Computed values

YNiZn₄ in Pmma, No. 51 by DFT (r2SCAN) => R at λ = 450 nm 55 %, R at λ = 550 nm 52 %, R at λ = 633 nm 55 %, R at λ = 650 nm 56 %
Sn₂₀.₈Ge₈.₅In₄.₈O₆₅.₉ glass by r2SCAN+rVV10 (remark: a learned potential made the glass) => minimum thermal conductivity κ_min at 300 K from the Cahill model 0.96 W/(m·K), Cahill-Pohl minimum thermal conductivity at high temperature 1.1 W/(m·K), speed of sound (longitudinal) 5.14 km s⁻¹, transverse elastic wave velocity 2.67 km s⁻¹
ScCd2 in P6222, (11-21) surface by DFT (r2SCAN) => vacuum work function 3.95 eV
CsNaZnO2 in C2/c by DFT (r2SCAN) => minimum optical phonon frequency ω_min at the Γ point (imaginary modes negative) 56.58 cm⁻¹
MgAg₂SiSe₄ in I4̄2m, No. 121 by rev-vdW-DF2 (remark: doubtful: it includes the strain energy of another functional's geometry) => formation energy -0.46 eV per atom
wollastonite-1A (CaSiO₃), substitutional fluorine impurity at the oxygen site, Wyckoff 2i, x = 0.24, y = 0.63, z = 0.52, growth conditions giving the defect its lowest formation energy by r2SCAN with HSE06 band edges => charge-state +1 formation energy (E_F at the VB maximum) -2.88 eV, charge-state 0 formation energy (E_F at the VB maximum) 2.52 eV, charge-state -1 formation energy (E_F at the VB maximum) 6.83 eV
Nb₂Sn₃S₆Se₄ in P3m1, No. 156 by r2SCAN+rVV10 => density of states N(E) averaged over approximately E_F ± 0.4 eV 0.281 states/eV per atom
NiSeO₄·H₂O in C2/c, No. 15 by hybrid DFT (HSE06) => maximum absolute local magnetic moment on Ni (atomic-sphere integration) 1.73 μB
BeCdZn₂Se₄ in R3m, No. 160 by DFT (PBEsol) => calculated minimum direct band gap 1.026 eV
ordered Zr₀.₇₅Ti₀.₂₅NbO₃N in P1, No. 1 by hybrid DFT (HSE06) (remark: without LO-TO splitting) => highest Γ-point phonon frequency 840 cm⁻¹
Sr₃GeSe₄ in Pmm2, No. 25 by hybrid DFT (HSE06) => high-frequency dielectric constant 6.42, RI 2.53, refractive index anisotropy (Δn) 0.280, normal-incidence reflectance below the band gap 0.188, α_el 35.7 Å³ per formula unit
ordered AgGa₀.₅Al₀.₅Te₂ in I4̄, No. 82, vacant silver site, 2c site (0, 0.5, 0.25) by DD-RSH-CAM => trap level E_t − E_v (0/1-) 0.05 eV, trap depth E_c − E_t (0/1-) 1.92 eV
InBi in P4/nmm, No. 129 by DFT (r2SCAN) (remark: doubtful: it relaxed to a cell whose proportions differ from the given one's by over 8%) => average volume per atom 31.7 Å³/atom [experimental value: volume = 29.88 Å³/atom (diffraction)]
Nb4AlC3 in P63/mmc by DFT (r2SCAN) => density 6.95 g/cm^3, E_compound − E_competing phases 12 meV/atom, cohesive energy 7.17 eV per atom, N(E_F) 0.28 per eV per atom [experimental value: density = 7.06 g/cm³ (theoretical density from lattice parameters)]
Sb₄Ta₂O₁₁ in P1̄, No. 2 by DFT (r2SCAN) => average volume per atom 14.7 Å³/atom
MgCu₂(111) (Fd3̄m)/GeTe(111) (Fm3̄m) stack by r2SCAN+rVV10 => d_min (film–substrate) 2.47 Å, interfacial dipole 0.00 eV
CsPuO₄ in P2₁/c, No. 14 by DFT (r2SCAN) => density 6.60 g/cm^3, E_compound − E_competing phases -32 meV/atom, cohesive energy 4.97 eV per atom
Mg₃Pd₃P₄ in P4̄3m, No. 215 by MACE-MPA-0 (machine-learned potential) => formation energy -0.39 eV per atom
Pd₆Cu₅Bi in Cmmm, No. 65 by DFT (r2SCAN) => unscreened Drude plasma energy 4.88 eV, smallest principal Drude plasma energy ħω_p 4.24 eV, plasmonic quality factor −ε_1/ε_2 at 633 nm 0.35, α_s (opaque sample) 35 %, daylight transmission at 10 nm thickness 24 %, hyperbolic window width 0.00 eV
Ba₄GeP₄ in P4̄3n, No. 218, temperature: 300 K by r2SCAN+rVV10 => ω at 50% κ_ph accumulation 28 cm⁻¹, ω at 90% κ_ph accumulation 46 cm⁻¹
TlIn₃S₅ in C2/m, No. 12 by DFT (r2SCAN) => ω_max 347 cm⁻¹, highest Γ-point LO phonon wavenumber 347 cm⁻¹, DOS-weighted average phonon frequency ω_av 168 cm⁻¹, Debye temperature from the mean phonon frequency 322 K, max. phononic bandgap width 0 cm⁻¹, zero-point vibrational energy (ZPVE) 31.2 meV/atom
C₅H₅CuN₆O in P2₁/c, No. 14 by r2SCAN+rVV10 => m_h* (DOS) 4.2 m0, N_v at 300 K 2.2e+20 cm^-3, energy separation between the two highest valence bands 0.00 eV
Mg₄AuGa in R3̄m, No. 166 by DFT (r2SCAN) => average volume per atom 22.0 Å³/atom
Sc5Zn4Al in P4/mmm by DFT (r2SCAN) => average volume per atom 18.6 Å³/atom